Computed values

formula & space group & system & functional & remark & result \\
\hline
orthorhombic CuLuB5O10 & Ibam & - & r²SCAN+U & - & depth of the opposite-spin VBM below the overall VBM 0.11 eV; spin splitting between the conduction band edges 2.98 eV \\
trigonal Fe2Cs3Cl9 & P-3m1 & - & r²SCAN+U+rVV10 & - & net magnetization 0.00 μB/atom \\
orthorhombic GaScMgS4 & Pnma & - & DFT (r2SCAN) & - & effective LO phonon energy ħω_LO 46 meV \\
monoclinic MnPS3 (manganese phosphorus trisulfide) & C2/m & - & r²SCAN+rVV10 & - & C11 109 GPa; C12 32.8 GPa; C13 6.5 GPa; C22 110 GPa; C23 7.1 GPa; C33 34.9 GPa \\
Y2SnBi & Cmcm & - & r²SCAN+rVV10 & - & absorption cross section per particle volume (C_abs/V) for a small sphere immersed in water, 400 to 700 nm 12 μm²/μm³; absorption cross section per particle volume (C_abs/V) for a small sphere immersed in water, 700 to 1350 nm 5.7 μm²/μm³ \\
GaAuZr & - & slab model of the (11-20) surface, about 9 Å thick, with silver in place of the outermost gold & DFT (PBEsol) & - & calculated electronic band gap 0.00 eV \\
PbFCl-type samarium oxychloride & - & - & r²SCAN shifted to the HSE06 gap & - & static index of refraction (electronic only) 1.99; ε_∞ 3.95; index of refraction at 589 nm 2.02; optical birefringence (λ → ∞) 0.039; birefringence at 589 nm 0.041; Abbe value 44 \\
monoclinic InNbO4 (indium niobate) & P2/c & - & DFT (r2SCAN) & - & calculated lowest direct bandgap 3.870 eV \\
orthorhombic KGeNbO5 & Pnma & - & r²SCAN+rVV10 & - & maximum acousto-optical figure of merit n⁶p²/(ρv³) for longitudinal sound waves 3.00 10⁻¹⁵ s³/kg; largest Brillouin scattering figure of merit n⁷p²/ρv 113 10⁻⁹ m² s/kg; mean refractive index change per unit pressure 5.37 10⁻³ per GPa; maximum stress-optic coefficient 4.87 per TPa \\
Bi2Ru2O7 & Fd-3m & - & DFT (r2SCAN) & has imaginary modes; may be too low, without LO-TO splitting & high-frequency edge of the phonon DOS 664 cm⁻¹ \\
monoclinic Al4CaSi2O11 & Cc & - & DFT (r2SCAN) & - & nearest-neighbour Al–O distance 1.72 angstrom; nearest-neighbour Si–O distance 1.75 angstrom; nearest-neighbour Ca–O distance 2.57 angstrom \\
monoclinic Mn2SrPN2 & P21 & - & hybrid DFT (HSE06) & - & calculated electronic band gap 0.42 eV \\
trigonal SrBaSiO4 & P3 & - & an estimate of Ce³⁺'s light (r²SCAN+U ΔSCF and a learned potential's force constants, scaled to measurement) & in a strongly distorted host & predicted energy of the 5d–4f luminescence of Ce³⁺ 3.08 eV \\
tetragonal BiPb3Pt & P42/mnm & - & r²SCAN+rVV10 & - & bulk modulus B 57 GPa \\
BaUPO2 & Cmcm & - & hybrid DFT (HSE06) & - & calculated E_g (direct) 1.33 eV \\
NaTaO3/NaNb0.75Sb0.25O3 on SrTiO3(001) & - & - & a dielectric-dependent hybrid with spin–orbit coupling & this method failed a lab check: barrier for electrons & barrier height for electrons going from NaTaO3 to NaNb0.75Sb0.25O3 -0.638 eV \\
orthorhombic Sn2PdRh & Pmc21 & - & DFT (r2SCAN) & - & absorption cross section per particle volume (C_abs/V) for a small sphere immersed in water, 400 to 700 nm 14 μm²/μm³; absorption cross section per particle volume (C_abs/V) for a small sphere immersed in water, 700 to 1350 nm 4.5 μm²/μm³ \\
orthorhombic V2SiO4 & Pnma & - & DFT (r2SCAN) & - & shear modulus 66 GPa; modulus of elasticity 171 GPa \\
Pb5MgSe3Te3 & P3m1 & -4.5% biaxial strain in the (11-20) plane & hybrid DFT (HSE06) & - & perpendicular strain ε_⊥ along the (11-20) normal 4.396 % \\
Li4CeCu3F12 & Im-3 & - & r²SCAN+U & - & nearest-neighbour Cu–F distance 1.97 angstrom; nearest-neighbour Li–F distance 1.97 angstrom; nearest-neighbour Ce–F distance 2.56 angstrom \\
Zr12Zn3Al & P4/mmm & - & DFT (r2SCAN) & - & reflectivity at 450 nm 54 %; reflectivity at 550 nm 58 %; reflectivity at 633 nm 60 %; reflectivity at 650 nm 60 % \\
NbRuPt2 & P4/mmm & - & DFT (LDA) & - & electronic DOS in a window of about ±0.2 eV centered on the Fermi energy 0.598 states/eV per atom; mean Fermi velocity ⟨v_F⟩ 4.131 10⁵ m/s \\
monoclinic PbCs2S2 & P21/c & - & r²SCAN+rVV10 & - & m_h at 6° to [001] 2.7 m0; hole effective mass along b 3.0 m0; hole mass 6° off the bc-plane normal 4.5 m0 \\
monoclinic Mg2VO7P & Cm & - & DFT (r2SCAN) & - & nearest-neighbour P–O distance 1.53 angstrom; nearest-neighbour V–O distance 1.69 angstrom; nearest-neighbour Mg–O distance 2.01 angstrom \\
orthorhombic WTi & Pmmn & - & DFT (r2SCAN) & - & imaginary part of the interband dielectric function at 0.5 eV 116; imaginary part of the interband dielectric function at 0.75 eV 67; imaginary part of the interband dielectric function at 1 eV 48; imaginary part of the interband dielectric function at 1.25 eV 28; imaginary part of the interband dielectric function at 1.5 eV 21; imaginary part of the interband dielectric function at 2 eV 20 \\
trigonal VBaAsO6 & P312 & - & PET-MAD-S 1.6+D3(BJ) (machine-learned potential) & - & mean atomic volume 13.6 Å3/atom \\
orthorhombic Ag2K2GeSe4 & Fddd & - & hybrid DFT (HSE06) & - & calculated E_g (direct) 2.11 eV \\
tetragonal HgMgTe2(110) & I-42d & slab thickness = 9.1 Å & hybrid DFT (HSE06) & - & calculated electronic band gap 2.20 eV \\
monoclinic Mo4Ta2C3 & C2/m & ordered C2/m structure with 39% unlike-atom pairs & DFT (PBEsol) & - & calculated electronic band gap 0.00 eV \\
tetragonal Zr2N & P42/mnm & - & DFT (r2SCAN) & - & mean atomic volume 16.1 Å3/atom \\
ErCu4Al8 & I4/mmm & dilute Pd solute & DFT (r2SCAN) & it replaces Cu & solution energy at the solubility limit 0.01 eV; volume change of the host lattice 3.6 Å³ per solute atom \\
La2In3Si & Pmm2 & - & DFT (r2SCAN) & - & hyperbolic bandwidth 0.00 eV; average imaginary part of the interband relative permittivity (800–2500 nm) 26 \\